Computed values

Formula & Symmetry & System & Theory & Remark & Result & experimental value \\
\hline
Hf₄CN₃ & Pm3̄m & - & LDA (VWN) & - & density of states within about 0.4 eV of the Fermi energy 0.287 states/eV per atom & - \\
CaZnAs₄ & I4₁/a & temperature: 300 & Boltzmann equation in PET-MAD (on a structure that the potential relaxed and DFT didn't) & - & isotropic average of the lattice thermal conductivity κl at 300 K from MLP-based BTE calculations 0.90 W/mK; largest principal value of the lattice thermal conductivity tensor at 300 K (machine learning interatomic potential, phonon BTE) 1.00 W/mK; lattice thermal conductivity along the least conductive direction at 300 K (BTE, machine-learned potential) 0.60 W/mK; ratio of maximum to minimum directional lattice thermal conductivity at 300 K from the Boltzmann transport equation with a machine learning interatomic potential 1.85; directionally averaged lattice thermal conductivity κL of the isotopically pure crystal at 300 K from the phonon BTE with an ML potential 0.90 W/mK; mean frequency-normalised phonon linewidth at 300 K from MLIP-based Boltzmann transport 5.3 % & - \\
beta-HfNBr & R3̄m & - & r²SCAN+D4 & - & theoretical density 8.12 g/cm^3; E_compound − E_competing phases -153 meV atom⁻¹ & - \\
ice XIc (H₂O) & - & - & HSE06 & - & calculated minimum direct energy gap 7.75 eV & H2O (ice, P63/mmc): optical gap 7.4 eV (ultraviolet absorption edge) \\
LuNpSe₄ & P2₁/m & - & r²SCAN+rVV10 & - & maximum on-site magnetic moment 3.40 Bohr magnetons; magnitude of the spin polarization at the Fermi level 85 % & - \\
1T-GeI₂ & - & atomically thin sheet, 2 monolayers & LDA & - & cleavage energy 0.1 J m⁻² & - \\
Ag₄IBr₃ & Pm3̄m & - & r²SCAN+rVV10 & - & theoretical density 6.70 g/cm^3; E_compound − E_competing phases 9 meV atom⁻¹; cohesive energy Ec 2.71 eV/atom & - \\
PbTiO₃ & P4mm & external pressure of 12 GPa & PBE & doubtful & conduction-band effective mass 0.70 m_e & - \\
Ga₃AlP₄ & I4̄2m & - & HSE06@PBE & - & calculated bandgap 2.3 eV & - \\
Sr₂Fe₂O₅ & Cmmm & - & HSE06 & - & maximum on-site magnetic moment 3.78 Bohr magnetons; magnetic polarization J 0.00 T; energetic preference for ferromagnetism over the lowest-lying alternative ordering -291 meV per magnetic atom & Sr2Fe2O5 (Pnma): ordered moment 4.5 μB (for Fe, 77 K) \\
NaYSe₂ & R3̄m & (0001)-plane biaxial strain: -2.4% & PBEsol & - & VRH shear modulus G 28.09 GPa; Young's modulus (Voigt–Reuss–Hill average) 70.33 GPa; c11 101.8 GPa; c12 30.20 GPa; c13 26.14 GPa & - \\
TaVC₂ & P3̄m1 & fixed MoVC₂ cell & PBEsol+SOC & - & density of states within about 0.2 eV of the Fermi energy 0.654 states/eV per atom; average Fermi velocity 3.468 10⁵ m/s & - \\
L12 ZrIr3 & Pm-3m & - & PET-OMat-S (machine-learned potential) & - & K0 261 GPa & - \\
Cs₂(NH₂)F & Cm & - & r²SCAN+rVV10 & - & theoretical density 4.04 g/cm^3; E_compound − E_competing phases 22 meV atom⁻¹; cohesive energy Ec 3.23 eV/atom & - \\
Cs₃Nb₂Cl₉ & P6₃/mmc & - & r²SCAN+rVV10 & - & mean atomic volume 29 Å3/atom & - \\
Ni3SnTe2 & P63/mmc & - & r2SCAN & - & total magnetic moment per atom 0.0 μB per atom & - \\
CaTaN2 & Fd-3m & wavelength: 555, thickness: 200 & PBEsol & - & lowest plasma energy Ep over electric-field directions 4.39 eV; second-largest principal plasma energy ħω_p as a fraction of the largest 1; optical transmission window width above the lowest-energy plasmon 0.00 eV; 555 nm reflectivity 13 %; LSPR quality factor −ε′/ε″ (λ = 555 nm) 0.00; color coordinate L* 50 & - \\
Cs₂Zn(N₃)₄ & I4̄2m & - & r2SCAN & - & E_f 0.1 eV/atom & - \\
Cs2I3Br & C2/m & - & r²SCAN+rVV10 & without LO-TO splitting & highest phonon wavenumber at q = 0 (without LO–TO splitting) 138 cm-1 & - \\
Rb₂NaTlW₂O₈ & P3̄m1 & - & HSE06 & - & total magnetic moment per atom 0.0 μB per atom & - \\
Ra₂BaUO₆ & P2₁/c & - & r2SCAN & - & total magnetic moment per atom 0.0 μB per atom & - \\
Heusler Ru₂TiAl & Fm3̄m & - & r2SCAN & - & bulk resistivity at room temperature 23 μΩ-cm & - \\
Cs2TeI6 & Fm-3m & at 2 GPa & r2SCAN & - & unit-cell edge length a 11.42 Å; theoretical density 5.156 g/cm^3; average nearest-neighbor distance 3.167 Å; shortest Te nearest-neighbour distance 2.919 Å; first-shell Te bond distance (max.) 2.919 Å; relative volume change -11.63 % & Cs2TeI6 (Fm-3m) at ambient pressure: a = 11.709 Å (300 K, time-of-flight neutron powder diffraction); Cs2TeI6 (cubic, Fm-3m) at ambient pressure: density 4.7 g/cm³ \\
BaTa₂O₃(AsO₄)₂ & R3̄c & - & r2SCAN & - & theoretical density 5.87 g/cm^3; E_compound − E_competing phases -15 meV atom⁻¹; cohesive energy Ec 5.89 eV/atom & - \\
scacchite (MnCl₂) & - & - & r2SCAN & - & calculated minimum direct energy gap 3.34 eV & - \\
KGdPt₃Sn & R3m & - & r2SCAN & - & theoretical density 12.23 g/cm^3; cohesive energy Ec 4.87 eV/atom; DOS at EF 0.51 per eV per atom & - \\
CuAl2-type AgIn₂ & - & (001)-plane biaxial strain: +1% & PBEsol & - & out-of-plane strain normal to (001) -0.787 % & - \\
InBPSb & R3m & +1.5% biaxial strain in the (0001) plane & TPSS & - & calculated bandgap 0.5 eV & - \\
AgInS₂ & R3̄m & - & r²SCAN+rVV10 & - & theoretical density 6.07 g/cm^3; E_compound − E_competing phases 5 meV atom⁻¹; cohesive energy Ec 3.54 eV/atom & AgInS2 (chalcopyrite, I-42d): density 5 g/cm³ (X-ray) \\
LiIrP & P4/nmm & (001) surface plane & r²SCAN+rVV10 & - & WF 2.5 eV & - \\
TbSF & Pnma & - & PBE & - & E_f -3.0 eV/atom & - \\
CaBr2 & Pnnm & on the lattice of CaCl2 & TPSS & - & hole effective mass (harmonic mean over directions) 0.923 m_e & - \\